Calculated properties

TaP2 [P-1]; PET-OMAD-S (machine-learned potential); mean coefficient of linear thermal expansion at T = 300 K 4.799 ×10⁻⁶ K⁻¹; Grüneisen parameter at 300 K 0.988; CP(T = 300 K) 65.37 J/(mol K); entropy S at T = 298.15 K 70.41 J/(mol K)
BaCa [No. 221]; r²SCAN; mean coefficient of linear thermal expansion at T = 300 K 15.97 ×10⁻⁶ K⁻¹; Grüneisen parameter at 300 K 0.695; CP(T = 300 K) 52.06 J/(mol K); entropy S at T = 298.15 K 111.20 J/(mol K)
CrMo [No. 227]; GGA-PBEsol (remark: doubtful: differences from other cells or methods may come from unequal k-meshes, smearings or other settings); mean coefficient of linear thermal expansion at T = 300 K 6.471 ×10⁻⁶ K⁻¹; Grüneisen parameter at 300 K 1.859; CP(T = 300 K) 46.04 J/(mol K); entropy S at T = 298.15 K 52.36 J/(mol K)
wurtzite GaN [P63mc]; r²SCAN; mean coefficient of linear thermal expansion at T = 300 K 3.564 ×10⁻⁶ K⁻¹; in-plane (⊥ c) coefficient of linear thermal expansion at 300 K 3.594 ×10⁻⁶ K⁻¹; c-axis coefficient of thermal expansion (CTE) at 300 K 3.503 ×10⁻⁶ K⁻¹; Grüneisen parameter at 300 K 0.825; CP(T = 300 K) 35.12 J/(mol K); entropy S at T = 298.15 K 32.04 J/(mol K); vs experiment: linear thermal expansion coefficient = 5.59 10⁻⁶/K (hexagonal, used for in-plane mismatch), linear thermal expansion coefficient = 5.59 10⁻⁶/K (hexagonal, in the basal plane), linear thermal expansion coefficient = 3.2 10⁻⁶/K (single crystal, along c, 298 K), heat capacity = 35.2 J/(mol K), standard entropy = 36.4 J/(mol K) (at 298 K, by low-temperature heat-capacity calorimetry)
MgCdAs4 [No. 22]; PET-OMAD-S (machine-learned potential); mean coefficient of linear thermal expansion at T = 300 K 6.817 ×10⁻⁶ K⁻¹; Grüneisen parameter at 300 K 0.466; CP(T = 300 K) 142.02 J/(mol K); entropy S at T = 298.15 K 226.50 J/(mol K)
Ag3InGa2O6 [No. 12]; r²SCAN; mean coefficient of linear thermal expansion at T = 300 K 7.113 ×10⁻⁶ K⁻¹; Grüneisen parameter at 300 K 1.181; CP(T = 300 K) 242.5 J/(mol K); entropy S at T = 298.15 K 280.8 J/(mol K)
Ti2NbAl9 [No. 164]; r²SCAN; mean coefficient of linear thermal expansion at T = 300 K 10.54 ×10⁻⁶ K⁻¹; Grüneisen parameter at 300 K 1.622; CP(T = 300 K) 271.4 J/(mol K); entropy S at T = 298.15 K 273.4 J/(mol K)
strontium dioxide (SrO2) [No. 15]; r²SCAN; mean coefficient of linear thermal expansion at T = 300 K 6.245 ×10⁻⁶ K⁻¹; Grüneisen parameter at 300 K 0.529; CP(T = 300 K) 62.64 J/(mol K); entropy S at T = 298.15 K 75.33 J/(mol K); vs experiment: SrO2 (I4/mmm): heat capacity = 69 J/(mol K) (298 K), standard entropy = 13 cal/(mol K) (single crystal, 298 K)